Calculated properties

Within GGA-PBEsol, Cr4InTe8 (space group F-43m) (spins up-up-down-down) is found to have a mean nearest-neighbour distance of 2.695 Å.

Within HSE06 + SOC, holes in KNaTeO3·3H2O (space group P31c) is found to have a maximum power factor per unit relaxation time (PF/τ) at 300 K of 16 ×10¹⁰ W/(m K² s), a maximum power factor per unit relaxation time (PF/τ) at 600 K of 22 ×10¹⁰ W/(m K² s) and a maximum power factor per unit relaxation time (PF/τ) at 900 K of 24 ×10¹⁰ W/(m K² s).

Within r2SCAN with HSE06 band edges, a nitrogen substitutional on oxygen in Ba4Sn3O10 (space group I4/mmm, no. 139) (site 4c at 0 0.5 0) is found to have a (+/0) thermodynamic transition level above the valence band edge of 1.32 eV, a donor ionization energy (+/0) of 1.80 eV, an acceptor ionization energy (0/-) of 2.31 eV and a (0/-) thermodynamic transition level below the conduction band edge of 0.82 eV.

Cu2CoSnSe4 (space group I-42m) was studied in r²SCAN, where its mh (∥ ab) equals 0.89 m_e and its mh* (∥ c) equals 0.53 m_e.

Na2ScPaTe4 (space group P2/m, no. 10) was studied in r2SCAN+rVV10, where its E_f equals -1.22 eV atom⁻¹.

a VIr8Ni2(100) slab (space group C2/m, no. 12) (6.5 Å film) was studied in r²SCAN, where its density of electronic states g(E) within roughly 0.2 eV on either side of the Fermi level equals 0.996 states/eV per atom.

AsF5 (space group P63/mmc, no. 194) was studied in HSE, where its calculated bandgap equals 7.60 eV.

SrFe2In3 (space group Cmcm, no. 63) was studied in r2SCAN + SOC, where its mL(Fe) with spins along the a direction equals 0.066 Bohr magnetons.

Within r2SCAN+U shifted to the HSE06 gap, Mg2FeWO6 (space group P1, no. 1) is found to have an index of refraction at 589 nm for light polarized 38° from the c-axis of 2.21, a refractive index at 589 nm for light polarized at 35° to a of 2.31 and a refractive index at 589 nm in a direction 51° from the b axis of 2.40.

Mn2Pd3Cu (space group P4/mmm) was studied in BEEF-vdW, where its E_f equals -0.27 eV atom⁻¹.

Within r2SCAN+rVV10, hexagonal GaTe (space group P63/mmc, no. 194) is found to have a mh (∥ ab) of 0.92 m_e and a mh* (∥ c) of 0.12 m_e. Experimentally, GaTe (C2/m) has a hole mass of 0.6 m_e (single crystal, density-of-states mass from a fit to Hall data). Experimentally, GaTe (monoclinic, C2/m) has a hole mass of 1.34 m_e.

Within r2SCAN+rVV10 shifted to the HSE06 gap, Na2HoYSe4 (space group P2/m, no. 10) (remark: 4f levels left out) is found to have a calculated absorption edge offset above Eg of 0.97 eV, a direct optical absorption onset E_onset at 10 μm⁻¹ of 3.68 eV, an α at 589 nm (direct transitions only) of 0.00 per μm and a theoretical maximum power conversion efficiency of a 0.5 μm thick solar cell from direct absorption of 0.6 %.